Simulation summary

Task: estimate the DFT-r2SCAN result for FeSi4P4 (P1, No. 1).
Answer: calculated band gap 1.3 eV
Experimentally, FeSi4P4 (P1) has a band gap of 1.18 eV (powder, diffuse reflectance).

Task: estimate the r2SCAN+D3(BJ)+SOC result for the (100) surface of Zr4NbN4 (I4/m) (7.1 Å film).
Answer: calculated band gap 0.0 eV

Task: estimate the DFT-HSE06 result for the lanthanum nickel silicide LaNiSi (Fdd2, No. 43).
Answer: calculated band gap 0.0 eV
In experiments on LaNiSi (I41md), the band gap is 0 eV (a metal, no gap).

Task: estimate the DFT-HSE06 result for CaPb3F8 (Pm-3m).
Answer: calculated band gap 5.8 eV

Q: What does DFT-HSE06 give for PbZn3Se2Te2 (R3m, No. 160)?
A: The calculated band gap is 1.2 eV.

Task: estimate the SCAN+rVV10 result for InAl2P2Sb (Imm2) (on the lattice of InAl2P2As).
Answer: calculated band gap 0.3 eV

Task: estimate the SCAN result for CsCl-type calcium telluride (at 0.5 GPa).
Answer: calculated band gap 0.2 eV
When CaTe (Fm-3m) at ambient pressure is measured, the optical gap is 4.1 eV.

Task: estimate the B3LYP result for Hg7InS6Cl5 (P-1, No. 2) (remark: it relaxed far from the starting structure).
Answer: calculated band gap 2.6 eV
Experimentally, Hg7InS6Cl5 (triclinic) has a band gap of 2.54 eV.

Task: estimate the DFT-r2SCAN result for intermetallic Ba2Hg3Sn (Cm, No. 8).
Answer: calculated band gap 0.0 eV

Task: estimate the DFT-HSE06 result for the thallium lead chromium chloride TlPbCrCl6 (P312, No. 149).
Answer: calculated band gap 3.1 eV

Q: What does DFT-PBEsol give for the cadmium magnesium telluride CdMg3Te4 (Pmm2, No. 25)?
A: The calculated band gap is 1.8 eV.
In the lab, CdMg3Te4 (alloy, F-43m) shows a band gap of 2.8 eV (film).

Q: What does DFT (LDA) give for the lanthanum aluminum oxide La2AlO2 (I4/mmm, No. 139)?
A: The calculated band gap is 0.0 eV.

Task: estimate the M06-SX result for NaLiScMnSe4 (P2/m, No. 10).
Answer: calculated band gap 0.0 eV

Task: estimate the DFT-HSE06 result for Th2H2Se3 (Immm, No. 71).
Answer: calculated band gap 1.5 eV

Q: What does HSEsol give for the silver mercury gallium telluride AgHg2GaTe4 (I-42m, No. 121) (+2.4% biaxial strain in the (001) plane, other dimensions held)?
A: The calculated band gap is 0.4 eV.

Task: estimate the HSE03 result for Mn4Rh4Bi3Sb (P-43m).
Answer: calculated band gap 0.0 eV